At the PBEsol level, 2H-SiC (P63mc) (+6.75% shear strain between [11-20] and [1-100]) shows a min. optical phonon freq. at Γ (imag. as negative) of 247.6 cm^-1, an average electronic part of the relative permittivity of 7.205 and a static refractive index n(0) averaged over directions of 2.684. In experiments on unstrained SiC (2H, P63mc), the electronic permittivity is 6.84 (along c) and the refractive index is 2.6686 (at 500 nm).
At the r²SCAN level, Ni$_{2}$RuRh$_{5}$ (I4/mmm, tetragonal) shows an average partial charge on nickel by Bader partitioning of 0.24 e, an average partial charge on ruthenium by Bader partitioning of 0.14 e and an average partial charge on rhodium by Bader partitioning of -0.12 e.
According to r²SCAN, PtAlTeO6 (P42nm) has a CIELAB lightness L* of 39, a CIE a* of 3, a b* (CIELAB color) of -12 and a C* value in CIELAB color space of 12.
According to r2SCAN+rVV10 with HSE06 band edges, R-3m Bi2Te2Se(0001) on P63mc CdSe(0001)A has a ΔE$_{v}$ (Bi$_{2}$Te$_{2}$Se relative to CdSe) of 0.771 eV and a ΔE$_{c}$ (Bi$_{2}$Te$_{2}$Se relative to CdSe) of -0.390 eV.
According to r²SCAN, TiNiAu (I4mm, tetragonal) has a D(E$_{F}$) of 0.41 per eV per atom.
At the PBEsol with ACBN0's U's level, BaHo$_{2}$NiO$_{5}$ (Immm, orthorhombic) (remark: 4f levels left out) shows a site-averaged ACBN0 Hubbard correction U for the p manifold of the anion with the highest electronegativity of 6.3 eV.
According to r2SCAN+rVV10, a-Si-Ca-Y-O (cation ratio Si:Ca:Y = 72:17:11) (remark: a learned potential made the glass; this method failed its lab check; its conductivities tend to be low) has a k$_{AF}$ (T = 600 K) of 0.930 W/mK.
According to r2SCAN with spin–orbit coupling, electrons in Sc2AlF9 (P-3m1) (remark: The electrons are so heavy that they may hop rather than move in bands, which the calculation assumes) has a Seebeck coefficient (1e+18 cm⁻³ doping, 600 K) of -880 μV/K, a Seebeck coefficient (1e+19 cm⁻³ doping, 600 K) of -682 μV/K, a Seebeck coefficient (1e+20 cm⁻³ doping, 600 K) of -483 μV/K and a Seebeck coefficient (1e+21 cm⁻³ doping, 600 K) of -285 μV/K.
According to r²SCAN, Ag3VO4 (Pmn21) has an average volume per atom of 14.7 A^3/atom. As measured, Ag3VO4 (C2/c) has a volume of 14.58 Å³/atom (100 K, diffraction).
At the r²SCAN level, Ru$_{2}$Co$_{2}$Ag (I4mm, tetragonal) (remark: doubtful) shows a min. optical phonon freq. at Γ (imag. as negative) of 93.53 cm^-1.
At the r²SCAN level, ScAlPAs (Cm, monoclinic) shows an average volume per atom of 20.9 A^3/atom.
According to r²SCAN, sodium sulfite (P$\bar{3}$, trigonal) has a Froehlich coupling parameter of the electron polaron of 5.26, a binding energy of the electron polaron of 268 meV, a polaronic electron mass of 6.5 m_e, a hole Fröhlich coupling constant of 9.77 and an average LO phonon energy of 47 meV.